Calculations on VCrMnGe in F-43m with DFT (LDA) yield a computed VBM–CBM gap of 0.00 eV.

Calculations on KBeP in Pnma with DFT-HSE06 yield a computed VBM–CBM gap of 2.79 eV.

With DFT-HSE06, we obtain for BeSnSi2As4 in I-4 a computed VBM–CBM gap of 0.00 eV.

Calculations on Cs3Li2ScF8 in P-3m1 with DFT-HSE06 yield a computed VBM–CBM gap of 8.00 eV.

Calculations on MgCu3B in Pm-3m with DFT-HSE06 yield a computed VBM–CBM gap of 0.00 eV.

Calculations on Zr8Au(100) in I4/mmm (9.5 Å slab) with HISS yield a computed VBM–CBM gap of 0.00 eV.

With DFT-r2SCAN, we obtain for ordered Ba0.5Sr0.5PdTl2 in Amm2 a computed VBM–CBM gap of 0.00 eV.

With DFT-HSE06, we obtain for ScPt2Zn in I4/mmm (uniaxial strain ε = -1.5% along [100]) a computed VBM–CBM gap of 0.00 eV.

With DFT-r2SCAN, we obtain for Ba4Hg3Ga in Pmm2 a computed VBM–CBM gap of 0.00 eV.

With DFT-r2SCAN, we obtain for CsAcO2 in P63/mmc a computed VBM–CBM gap of 3.29 eV.

Calculations on Rb4AuCl3 in Pm-3m (on the lattice of K4AuCl3) with DFT-HSE06 yield a computed VBM–CBM gap of 4.06 eV.

With DFT-HSE06, we obtain for BaSr2Cr2O8 in C2 a computed VBM–CBM gap of 2.27 eV.

With DFT-r2SCAN, we obtain for Al2SiS in I-42d a computed VBM–CBM gap of 1.42 eV.

Calculations on BeBiO3 in R3 with MS0 yield a computed VBM–CBM gap of 1.13 eV.

Calculations on Ta5Pd2 in I4/mmm (+2.4% biaxial strain parallel to (001), zero out-of-plane strain) with DFT-HSE06 yield a computed VBM–CBM gap of 0.00 eV.

With DFT-HSE06, we obtain for Dy4Te3S4 in C2/m (remark: 4f levels left out) a computed VBM–CBM gap of 2.12 eV.

With r2SCAN+rVV10, we obtain for KEuGeS4 in P21 a computed VBM–CBM gap of 0.00 eV. In the lab, it shows a band gap of 1.71 eV.

With DFT-HSE06, we obtain for ordered Mo0.5W0.5Se3 in C2/m a computed VBM–CBM gap of 0.00 eV.

Calculations on Mn5FeO12 in C2/m with DFT-HSE06 yield a computed VBM–CBM gap of 2.97 eV.

Calculations on ScRhCoIn in F-43m with r2SCAN+rVV10 yield a computed VBM–CBM gap of 0.00 eV.

Calculations on ZrTi2Nb in Pmm2 with DFT-r2SCAN yield a computed VBM–CBM gap of 0.00 eV.

With r2SCAN+rVV10, we obtain for kesterite-type Cu2ZnSiTe4 a computed VBM–CBM gap of 0.73 eV. In the lab, Cu2ZnSiTe4 (stannite, I-42m) shows a band gap of 1.47 eV (300 K, direct).

With DFT-HSE06, we obtain for Rb3Na(CO3)2 in P-3m1 a computed VBM–CBM gap of 5.13 eV.

Calculations on Ti3Al in P63/mmc (+5.4% shear strain between [1-100] and [0001]) with PBEsol+DMFT yield a computed VBM–CBM gap of 0.00 eV. Measurements on unstrained Ti3Al (P63/mmc) find a band gap of 0 eV (metallic, no gap).

Calculations on La6Ge3Se14 in P3 with DFT-HSE06 yield a computed VBM–CBM gap of 1.78 eV.

Calculations on ordered Cd0.5Zn0.5SnO3 in Pmc21 with DFT-HSE06 yield a computed VBM–CBM gap of 2.73 eV.

With LC-ωPBE, we obtain for rutile tin dioxide ((100) biaxial strain, ε = -1%) a computed VBM–CBM gap of 8.57 eV. When SnO2 (P42/mnm) is measured, the band gap is 3.5 eV (n-type electrode).

With DFT-HSE06, we obtain for ordered Na0.5Li0.5CdI3 in Cm a computed VBM–CBM gap of 3.30 eV.

With r2SCAN+rVV10, we obtain for Fr2RbBr3 in P-3m1 a computed VBM–CBM gap of 4.47 eV.

With DFT-r2SCAN, we obtain for La4GeP2(110) in Cmcm (8.1 Å slab) a computed VBM–CBM gap of 0.00 eV.

Calculations on SrMgCo(PO4)2 in P-1 with DFT-HSE06 yield a computed VBM–CBM gap of 4.83 eV.

Calculations on C8H8Cl3N3O4S2 in P-1 with DFT-HSE06 yield a computed VBM–CBM gap of 4.31 eV.